First-principles data

Calculations on AgO2Rh (R-3m) with SCAN yield an average volume per atom of 11.8 Å^3/atom.
Calculations on ordered As2Te1.5S1.5 (P-1) with r²SCAN+rVV10 yield an average volume per atom of 27.1 Å^3/atom.
Calculations on BaCu2Se2 (I4/mmm) with r2SCAN yield an average volume per atom of 21.5 Å^3/atom. In experiments on it, the volume is 21.52 Å³/atom (diffraction).
With PBEsol, we obtain for fcc Cu (-0.8% biaxial strain in the (001) plane) an average volume per atom of 11.3 Å^3/atom. In experiments on unstrained Cu (Fm-3m), the volume is 11.79 Å³/atom (293 K, diffraction).
With r2SCAN, we obtain for B2C2Li (Pmm2) an average volume per atom of 9.0 Å^3/atom.
Calculations on LiYRuRh3 (P63mc) with r2SCAN yield an average volume per atom of 16.4 Å^3/atom.
Calculations on CHfZr (R3m) with LDA yield an average volume per atom of 15.9 Å^3/atom.
With revTPSS, we obtain for hexagonal diamond Sn (P63/mmc) an average volume per atom of 35.2 Å^3/atom. When Sn (I41/amd) is measured, the volume is 27.06 Å³/atom (298 K, diffraction).